{"formula": "gamma-TiAl", "case": "at 6 GPa", "xc": "PET-OMat-S (machine-learned potential)", "minimum optical phonon frequency ω_min at the Γ point (imaginary modes negative) [cm^-1]": 290.5}
{"formula": "HfTaNb2C4", "sg": "P4/mmm", "xc": "MACE-MPA-0 (machine-learned potential)", "minimum optical phonon frequency ω_min at the Γ point (imaginary modes negative) [cm^-1]": 126.5}
{"formula": "RhPtAgAl₃", "sg": "P4mm, No. 99", "xc": "PET-OMat-S (machine-learned potential)", "minimum optical phonon frequency ω_min at the Γ point (imaginary modes negative) [cm^-1]": 57.87}
{"formula": "NaCu3S2", "sg": "C2/m", "xc": "PBEsol", "minimum optical phonon frequency ω_min at the Γ point (imaginary modes negative) [cm^-1]": 37.82}
{"formula": "Mg₃Sb₂", "sg": "P3̄m1, No. 164", "case": "-1.5% biaxial strain in the (0001) plane", "xc": "PBEsol", "minimum optical phonon frequency ω_min at the Γ point (imaginary modes negative) [cm^-1]": 77.79, "isotropic average of the lattice thermal conductivity tensor at room temperature [W/mK]": 1.492, "lattice thermal conductivity perpendicular to the c axis at room temperature [W/mK]": 1.588, "c-axis component of the lattice thermal conductivity tensor at room temperature [W/mK]": 1.298, "orientation-averaged phonon thermal conductivity at room temperature for isotopically pure material [W/mK]": 1.496, "lab value": "unstrained Mg3Sb2 (P-3m1): thermal conductivity 1.4 W/(m K) (300 K), thermal conductivity 1.55 W/(m K) (single crystal, in the basal plane, steady state below 300 K)"}
{"formula": "MgZn2Se3", "sg": "I-4m2", "xc": "PBEsol", "minimum optical phonon frequency ω_min at the Γ point (imaginary modes negative) [cm^-1]": 61.69, "direction-averaged optical dielectric constant": 6.377, "isotropic average of the lattice thermal conductivity tensor at room temperature [W/mK]": 12.06, "lattice thermal conductivity perpendicular to the c axis at room temperature [W/mK]": 13.45, "orientation-averaged phonon thermal conductivity at room temperature for isotopically pure material [W/mK]": 12.56, "zero-frequency electronic refractive index (directional average)": 2.525, "lab value": "MgZn2Se3 (alloy, P63mc): thermal conductivity 2.287 W/(m K) (295 K, photopyroelectric calorimetry)"}
{"formula": "Co2P", "sg": "Fm-3m", "xc": "r2SCAN", "minimum optical phonon frequency ω_min at the Γ point (imaginary modes negative) [cm^-1]": 312.5, "λe-ph": 0.164, "conduction-electron mean free path at room temperature [nm]": 18.13}
{"formula": "TiTaW₂", "sg": "P4mm, No. 99", "xc": "r2SCAN", "minimum optical phonon frequency ω_min at the Γ point (imaginary modes negative) [cm^-1]": 110.1, "basal-plane resistivity due to electron-phonon scattering at room temperature [μΩ cm]": 18.63, "c-axis electron-phonon resistivity at room temperature [μΩ cm]": 30.53, "λe-ph": 0.831, "conduction-electron mean free path at room temperature [nm]": 3.521}
{"formula": "HfPdSi", "sg": "F4̄3m, No. 216", "xc": "r2SCAN", "minimum optical phonon frequency ω_min at the Γ point (imaginary modes negative) [cm^-1]": 197.7}
{"formula": "zinc-blende GaP", "sg": "F-43m", "case": "-1% biaxial strain in the (111) plane", "xc": "PBEsol", "minimum optical phonon frequency ω_min at the Γ point (imaginary modes negative) [cm^-1]": 361.1, "direction-averaged optical dielectric constant": 10.54, "zero-frequency electronic refractive index (directional average)": 3.246, "lab value": "unstrained GaP (F-43m): electronic permittivity 9.04 (300 K), refractive index 3.45 (300 K)"}
{"formula": "zinc-blende AlAs", "case": "-0.75% biaxial strain in the (110) plane", "xc": "PBE", "minimum optical phonon frequency ω_min at the Γ point (imaginary modes negative) [cm^-1]": 348.8}
{"formula": "W₃Ni", "sg": "Pm3̄m, No. 221", "xc": "PBEsol", "minimum optical phonon frequency ω_min at the Γ point (imaginary modes negative) [cm^-1]": 152.5, "λe-ph": 0.598, "conduction-electron mean free path at room temperature [nm]": 4.941}
{"formula": "YPS₄", "sg": "I4̄, No. 82", "xc": "r2SCAN", "minimum optical phonon frequency ω_min at the Γ point (imaginary modes negative) [cm^-1]": 63.29}
{"formula": "ScAlSi2O7", "sg": "C2", "xc": "r2SCAN", "minimum optical phonon frequency ω_min at the Γ point (imaginary modes negative) [cm^-1]": 110.1}
{"formula": "Nb2Mo3", "sg": "R-3m", "xc": "PBEsol", "minimum optical phonon frequency ω_min at the Γ point (imaginary modes negative) [cm^-1]": 199.3, "basal-plane resistivity due to electron-phonon scattering at room temperature [μΩ cm]": 5.075, "c-axis electron-phonon resistivity at room temperature [μΩ cm]": 5.383, "λe-ph": 0.288, "conduction-electron mean free path at room temperature [nm]": 15.58, "lab value": "Nb0.4Mo0.6 (alloy, bcc, Im-3m): electron–phonon coupling constant 0.31 (by McMillan's formula)"}
{"formula": "ScInAlN₃", "sg": "P3m1, No. 156", "case": "+3% uniaxial strain along [0001], other dimensions held", "xc": "PBEsol", "minimum optical phonon frequency ω_min at the Γ point (imaginary modes negative) [cm^-1]": 115.8}
{"formula": "hexagonal close-packed Re", "case": "+2.4% biaxial strain in the (0001) plane, other dimensions held", "xc": "EAM (force field)", "minimum optical phonon frequency ω_min at the Γ point (imaginary modes negative) [cm^-1]": 131.2}
{"formula": "CdCN₂", "sg": "R3̄m, No. 166", "xc": "LDA", "minimum optical phonon frequency ω_min at the Γ point (imaginary modes negative) [cm^-1]": 202.8}
{"formula": "Sr₂HfSnS₆", "sg": "P3̄m1, No. 164", "xc": "MACE-MPA-0 (machine-learned potential)", "minimum optical phonon frequency ω_min at the Γ point (imaginary modes negative) [cm^-1]": -112.4}
{"formula": "MgHgS2", "sg": "P-4m2", "xc": "r2SCAN", "minimum optical phonon frequency ω_min at the Γ point (imaginary modes negative) [cm^-1]": 51.85}
{"formula": "half-Heusler TiCoSb", "sg": "F4̄3m, No. 216", "case": "at 4 GPa", "xc": "r2SCAN", "minimum optical phonon frequency ω_min at the Γ point (imaginary modes negative) [cm^-1]": 247.0}
{"formula": "AgIn", "sg": "P-6m2", "xc": "r2SCAN", "minimum optical phonon frequency ω_min at the Γ point (imaginary modes negative) [cm^-1]": 71.50, "basal-plane resistivity due to electron-phonon scattering at room temperature [μΩ cm]": 13.24, "c-axis electron-phonon resistivity at room temperature [μΩ cm]": 13.42, "λe-ph": 0.618, "conduction-electron mean free path at room temperature [nm]": 9.175}
{"formula": "ZnAl", "sg": "Fd-3m", "xc": "PET-OMat-S (machine-learned potential)", "minimum optical phonon frequency ω_min at the Γ point (imaginary modes negative) [cm^-1]": 82.53}
{"formula": "NbWMoNi", "sg": "F-43m", "xc": "r2SCAN", "minimum optical phonon frequency ω_min at the Γ point (imaginary modes negative) [cm^-1]": 129.7}
{"formula": "TiWMoAl", "sg": "F4̄3m, No. 216", "xc": "PET-OMAD-S (machine-learned potential)", "minimum optical phonon frequency ω_min at the Γ point (imaginary modes negative) [cm^-1]": 129.2}
{"formula": "hcp La", "sg": "P6₃/mmc, No. 194", "xc": "PET-OMat-S (machine-learned potential)", "minimum optical phonon frequency ω_min at the Γ point (imaginary modes negative) [cm^-1]": 14.01}
{"formula": "HfZrCN", "sg": "P3m1, No. 156", "xc": "PBEsol", "minimum optical phonon frequency ω_min at the Γ point (imaginary modes negative) [cm^-1]": 163.7, "basal-plane resistivity due to electron-phonon scattering at room temperature [μΩ cm]": 34.91, "c-axis electron-phonon resistivity at room temperature [μΩ cm]": 17.79, "λe-ph": 0.511, "conduction-electron mean free path at room temperature [nm]": 5.992}
{"formula": "Ce₂SnSiO₈", "sg": "I4̄m2, No. 119", "case": "+1% biaxial strain in the (110) plane", "xc": "SevenNet-0 (machine-learned potential)", "minimum optical phonon frequency ω_min at the Γ point (imaginary modes negative) [cm^-1]": 73.32}
{"formula": "Ta₃Ru₂W", "sg": "P4/mmm, No. 123", "xc": "r2SCAN", "minimum optical phonon frequency ω_min at the Γ point (imaginary modes negative) [cm^-1]": 81.78}
{"formula": "beta-cristobalite SiO₂", "sg": "I4̄2d, No. 122", "xc": "PBEsol", "minimum optical phonon frequency ω_min at the Γ point (imaginary modes negative) [cm^-1]": 123.6, "isotropic average of the lattice thermal conductivity tensor at room temperature [W/mK]": 10.15, "c-axis component of the lattice thermal conductivity tensor at room temperature [W/mK]": 9.418, "lab value": "SiO2 (amorphous, vitreous silica): thermal conductivity 1.4 W/(m K) (298 K); SiO2 (phase not stated): thermal conductivity 10.7 W/(m K) (along c, crystalline)"}
{"formula": "Ga₂AlNAs₂", "sg": "I4̄m2, No. 119", "case": "+2% biaxial strain in the (001) plane", "xc": "PBEsol", "minimum optical phonon frequency ω_min at the Γ point (imaginary modes negative) [cm^-1]": 73.07, "isotropic average of the lattice thermal conductivity tensor at room temperature [W/mK]": 8.366, "lattice thermal conductivity perpendicular to the c axis at room temperature [W/mK]": 9.260, "orientation-averaged phonon thermal conductivity at room temperature for isotopically pure material [W/mK]": 8.410}
{"formula": "CaC2-type LaC₂", "case": "at 12 GPa", "xc": "PBEsol", "minimum optical phonon frequency ω_min at the Γ point (imaginary modes negative) [cm^-1]": 338.6}